crystal & symmetry & system & theory & remark & result & lab value \\
\hline
Nb(110) deposited on BaO-terminated BaSnO₃(001) & - & - & r²SCAN+rVV10 & this method failed its lab check & work of separation 0.99 J/m²; work of adhesion (at most twice the metal's surface energy) 0.99 J/m²; contact angle 127 degrees & - \\
monoclinic Na₄O₈PbPd₃ & No. 12 & - & r2SCAN & - & electrons per atom (filled shells, O 2p) 5.0; band centre from the valence band top (filled shells, O 2p) -3.26 eV & - \\
cubic ordered Mg₀.₂₅Hg₀.₇₅Te & No. 215 & - & r²SCAN+rVV10 & - & rms displacement along one axis at 0 K (Mg) 0.065 Å; rms displacement along one axis at 0 K (Hg) 0.050 Å; rms displacement along one axis at 0 K (Te) 0.044 Å & - \\
V₂GaC(0001) on a Te(101̄0) substrate & - & - & r²SCAN+rVV10 & this method failed a lab check: work of separation & work of separation 3.27 J/m² & - \\
tetragonal Au₅Zn₃ & No. 123 & at 20 GPa & optPBE-vdW & - & volume 15.0 Å³/atom & - \\
C6H4Cl2 & P21/c & - & r²SCAN+rVV10 & - & mean electron effective mass 2.70 m_e & - \\
orthorhombic CsHO & No. 62 & - & LDA & doubtful: it includes the strain energy of another functional's geometry & formation energy -1.54 eV/atom & CsHO (Cmcm): formation enthalpy = -417.2 kJ/mol (298 K) \\
rhombohedral Bi₂Sr₃ & No. 148 & - & r²SCAN+rVV10 & - & formation energy -1.12 eV/atom & - \\
layered perovskite Li₂O₇SrTa₂ & No. 139 & p-type conduction & r²SCAN + spin-orbit coupling & - & highest power factor over relaxation time (300 K) 15 ×10¹⁰ W/(m K² s); highest power factor over relaxation time (600 K) 35 ×10¹⁰ W/(m K² s); highest power factor over relaxation time (900 K) 48 ×10¹⁰ W/(m K² s) & - \\
monoclinic La₃NOS₂ & No. 12 & H interstitial (Hᵢ) & r²SCAN with HSE06 band edges & - & transition level above valence band (+1/-1) 2.28 eV; transition level below conduction band (+1/-1) 0.65 eV & - \\
zincblende BeS & No. 216 & single point on the r2SCAN geometry & HSE06 with spin-orbit coupling & - & calculated band gap 4.05 eV & band gap = 5.5 eV \\
tetragonal Au₂ZnZr & No. 123 & - & MACE-MPA-0 (machine-learned potential) & - & bulk modulus 119 GPa & - \\
orthorhombic Ba₃Mg₄O₇ & No. 71 & - & PBEsol & - & volume 16.2 Å³/atom & - \\
monoclinic BiCa₄O₁₃P₃ & No. 11 & (Bi_Ca + Ca_Bi) defect complex, charge: 0 & r2SCAN & - & energy to exchange two nearby atoms 0.00 eV & - \\
ThAuAl2 & Cmcm & - & r2SCAN & - & density 9.37 g/cm³; energy above competing phases -28 meV/atom; cohesive energy 4.83 eV/atom; states at Fermi level 0.45 per eV per atom & - \\
tetragonal S₂Sc₄SiSn & No. 119 & - & SevenNet-0 (machine-learned potential) & - & lowest optical phonon at the zone centre (negative if imaginary) 11.84 cm⁻¹ & - \\
tetragonal AgC₂Rb & No. 131 & with the lattice vectors of CsAgC₂ & HSE12s & - & calculated band gap 3.93 eV & - \\
Ge7Si & Cm & +0.75% uniaxial strain along [100] & Tersoff (force field) & - & volume 22.4 Å³/atom & - \\
LaB6 & Pm-3m & - & r²SCAN+D4 & - & lattice constant a 4.140 Å & a = 4.157 Å (cubic hexaboride, 300 K, powder XRD) \\
Ba2CeTiO6 & C2/m & - & r2SCAN & - & nearest neighbours (Ti–O) 1.98 Å; nearest neighbours (Ce–O) 2.23 Å; nearest neighbours (Ba–O) 2.86 Å & - \\
rhombohedral B₃V & No. 166 & with the lattice vectors of WB₃ & PET-OMat-S (machine-learned potential) & - & lowest optical phonon at the zone centre (negative if imaginary) 265.9 cm⁻¹ & - \\
Mg2CoV2O8 & Cmce & at 600 K & r²SCAN+U & - & lattice thermal conductivity within one 100 nm grain (a) 3.6 W/(m K); lattice thermal conductivity within one 100 nm grain (b) 2.9 W/(m K); lattice thermal conductivity within one 100 nm grain (c) 3.3 W/(m K) & - \\
tetragonal AuCaSnZn₂ & No. 107 & - & r2SCAN & - & nearest neighbours (Au–Zn) 2.61 Å; nearest neighbours (Au–Sn) 2.69 Å; nearest neighbours (Ca–Au) 3.28 Å & - \\
HoCoGa5 & P4/mmm & - & r2SCAN & - & unscreened plasma energy of free electrons 4.82 eV; least unscreened plasma energy over polarisations 3.68 eV; lowest plasmon 14.97 eV; sunlight absorbed by an opaque piece 41 %; daylight through a 10 nm film 16 %; width of hyperbolic range 0.00 eV & - \\
hexagonal ErPdSn & No. 189 & - & HSE06 & - & calculated band gap 0.00 eV & - \\
monoclinic Si₂SnTe₆ & No. 15 & - & r²SCAN+rVV10 & - & electron density of states mass 0.78 m_e; effective density of conduction states at 300 K 1.7e+19 per cm³; distance to the next conduction band 0.15 eV; hole mass 0.36 m_e; hole density of states mass 0.78 m_e; effective density of valence states at 300 K 1.7e+19 per cm³ & - \\
monoclinic AuCsF₆Rb & No. 8 & - & r2SCAN & - & quadrupole coupling size (Rb) 2.75 MHz; highest NQR line (Rb) 1.38 MHz & - \\
rhombohedral GaLaPd₂ & No. 166 & - & r2SCAN & - & volume 20.7 Å³/atom & - \\
orthorhombic Ge₂Y₃Zn₉ & No. 71 & - & r2SCAN & - & field gradient Vzz (Ge) 8.07 ×10²¹ V/m²; field gradient's asymmetry (Ge) 0.12; quadrupole coupling size (Ge) 38.3 MHz; highest NQR line (Ge) 6.37 MHz & - \\
thortveitite-type Lu₂O₇Si₂ & - & sheared by +3.38% between the [001] and [010] axes & r²SCAN+rVV10+SOC & - & hole mass (harmonic mean over directions) 3.017 m_e; energy relative to the unstrained cell 3.464 meV/atom; shear stress 2.644 GPa & - \\
monoclinic Ba₂N₄NaRe & No. 11 & - & r2SCAN & - & electron mass (at 13° from c) 0.59 m_e; electron mass (along b) 0.75 m_e; electron mass (at 13° from the normal to the bc plane) 2.1 m_e & - \\
trigonal Cd₅Se₂Te₄Zn & No. 156 & - & r²SCAN+SOC & - & volume 31.9 Å³/atom & - \\